Simulation summary

1. HgSrGeSe₄ (space group Ama2): at 0 K, r2SCAN+rVV10 largest component of the clamped Pockels tensor 2.68 pm/V, clamped n³r along the optimal direction 62.2 pm/V, largest clamped electro-optic figure of merit n³r/ε with ε along the field 4.79 pm/V
2. beta-PtO₂ (space group Pnnm): HSE06 computed band gap E_g 2.04 eV; vs experiment: PtO2 (P-3m1): band gap = 1.8 eV (nanostructure, quoted from Jin et al.)
3. TiP (space group P6₃/mmc): GGA-PBE mass per unit volume 4.22 g/cm³, ΔE vs. competing phases -135 meV per atom, E_coh per atom 5.60 eV/atom, D(E_F) 0.39 per eV per atom; vs experiment: density = 4.08 g/cm³ (crystal or theoretical maximum density)
4. AgBaNaC₄ (space group R3m): r²SCAN mass per unit volume 2.76 g/cm³, E_coh per atom 4.90 eV/atom
5. YGa2 (space group P6/mmm): rSCAN cell volume per atom 20.8 Å³/atom; vs experiment: volume = 21.05 Å³/atom (diffraction)
6. SnSe (space group R3̄m): vdW-DF-cx cell volume per atom 28.1 Å³/atom; vs experiment: SnSe (Fm-3m): volume = 27.27 Å³/atom (diffraction)
7. Cu₆LuO₈Cl (space group Fm3̄m): r²SCAN highest magnetic moment on any atom 0.54 Bohr magnetons, net magnetization 0.12 T, absolute DOS spin polarization at E_F 98 %, energy of the lowest non-ferromagnetic order relative to the ferromagnetic state -5 meV per magnetic atom
8. In₉Ni₂Cs (space group P6/mmm): r²SCAN mass per unit volume 7.23 g/cm³, ΔE vs. competing phases 5 meV per atom, E_coh per atom 2.83 eV/atom, D(E_F) 0.27 per eV per atom
9. WSe2, doped with 10^19.5 cm⁻³ Nb, grown at 1000 °C with anion share 0.3 and 10^−3.5 bar of hydrogen, annealed at 425 °C: HSE06 defect energies with mass action (remark: in holes, at the solubility limit) log10 of the doping limit per cubic centimeter 20.96
10. rock-salt NaBr, ε_biax = -1% in the (110) plane: GGA-PBEsol frequency of the lowest Γ-point optical mode (negative values denote imaginary frequencies) 136.2 cm-1
11. ScMoC2 (space group P63/mmc): PBEsol with the coupling to phonons electronic heat capacity coefficient γ_el 19.85 mJ/(mol K²)
12. Ti₄B₅O (space group Cmcm): r²SCAN magnetic moment 0.00 Bohr magnetons per atom